Simulation summary

Calculations on Fe1 Ir1 Mg1 S4 (Imma, #74) with DFT (r2SCAN) yield a formation energy per atom of -0.79 eV atom⁻¹. Calculations on I1 Sb1 Te1 (P3m1, #156) with rev-vdW-DF2 yield a formation energy per atom of -0.24 eV atom⁻¹. Experiment gives I1 Sb1 Te1 (C2/m) a formation enthalpy of -55.9 kJ/mol (at 298 K, by electromotive force measurements).